Calculations on MnTiSb2O8 in Cmmm with r²SCAN+U yield a Mn 3d PDOS per atom integrated over occupied states of 5.1, a normalized first moment of the occupied Mn 3d projected density of states about the VBM of -2.27 eV, a Ti 3d PDOS per atom integrated over occupied states of 1.9, a normalized first moment of the occupied Ti 3d projected density of states about the VBM of -4.90 eV, a Sb 5s PDOS per atom integrated over occupied states of 0.7 and a normalized first moment of the occupied Sb 5s projected density of states about the VBM of -9.91 eV.

Calculations on AuY8 in P-62m, No. 189 with PBEsol+SOC yield a density of states within about 0.2 eV of the Fermi energy of 1.152 states/eV per atom.

Calculations on a MgPt2Si(20-23) slab in P63/mmc, No. 194 with r²SCAN yield a surface energy γ of 1.5 J m⁻².

Calculations on the 151Eu Mössbauer effect in Eu3O6Sb in R-3, No. 148 with r²SCAN yield a Eu Mössbauer isomer shift with respect to EuF3 of -7.5 mm/s.

Calculations on HfTe in I41md, No. 109 (+6.75% shear deformation between [110] and [001]) with MACE-MPA-0 (machine-learned potential) (remark: without LO-TO splitting) yield a maximum zone-center phonon frequency (no LO-TO splitting) of 170 cm⁻¹.

With r²SCAN with HSE06 band edges, we obtain for the point defect Co(Mg) in HP-clinoenstatite MgO3Si (Wyckoff 4e, fractional coordinates (0, 0.1, 0.25), defect formation energy minimized over allowed chemical potentials) a formation energy with the Fermi level at midgap of 0.34 eV.

With r²SCAN+U, we obtain for Fe2O9Sr3Te in P-3m1, No. 164 an incompressibility of 151 GPa.

Calculations on SrLa5F17 in P1 with r²SCAN yield a La 5d PDOS per atom integrated over occupied states of 0.9, a normalized first moment of the occupied La 5d projected density of states about the VBM of -2.10 eV, a La 4f PDOS per atom integrated over occupied states of 0.2, a normalized first moment of the occupied La 4f projected density of states about the VBM of -1.31 eV, a F 2p PDOS per atom integrated over occupied states of 5.5 and a normalized first moment of the occupied F 2p projected density of states about the VBM of -1.25 eV.

Calculations on SeSi in Cmc21, No. 36 with HSE yield an electronic contribution to the dielectric constant of 6.92, a n of 2.63, an optical anisotropy Δn of 0.450, a reflectivity below the band gap of 0.202 and an electronic contribution to the polarizability of 7.73 Å³ per formula unit.

With PBEsol+DMFT at 600 K with a fixed double counting, we obtain for AgS18V9Y2 in C2/m, No. 12 (double counting: fixed, bands: pbesol, kelvin: 600) a proportion of states on the magnetic ions at the poorer edge of the DMFT band gap, defined as 0 if the gap is absent or set by a broad band of 0.00 %.

Calculations on BZr in Pnma, No. 62 with HSE yield a cell volume per atom of 13 A^3/atom.

With r²SCAN, we obtain for Ga5La2Rh3 in Ibam, No. 72 a Ga 4s PDOS per atom integrated over occupied states of 1.1, a DOS-weighted average of E − EF over occupied Ga 4s states of -6.47 eV, a Ga 4p PDOS per atom integrated over occupied states of 2.1 and a DOS-weighted average of E − EF over occupied Ga 4p states of -2.93 eV.

With PBEsol+DMFT at 600 K with a fixed double counting, we obtain for CoTc3Th2 in C2/m, No. 12 (double counting: fixed, kelvin: 600) a proportion of states on the magnetic ions at the poorer edge of the DMFT band gap, defined as 0 if the gap is absent or set by a broad band of 0.00 %.

Calculations on ordered Cd0.75Zn0.25O in P-43m, No. 215 with HSE yield a calculated minimum direct band gap of 1.224 eV. Measurements on Cd0.75Zn0.25O (alloy, Fm-3m) find an optical gap of 2.8 eV.

Calculations on Na2O8Si3Zn in P21, No. 4 with r²SCAN yield a me* of 0.49 mₑ.

With HSE06 with spin–orbit coupling, we obtain for holes in BaNb2O4 in Pbcm a Seebeck coefficient S at T = 900 K and doping concentration 1e+18 cm⁻³ of 576 μV K⁻¹, a Seebeck coefficient S at T = 900 K and doping concentration 1e+19 cm⁻³ of 379 μV K⁻¹, a Seebeck coefficient S at T = 900 K and doping concentration 1e+20 cm⁻³ of 194 μV K⁻¹ and a Seebeck coefficient S at T = 900 K and doping concentration 1e+21 cm⁻³ of 76 μV K⁻¹.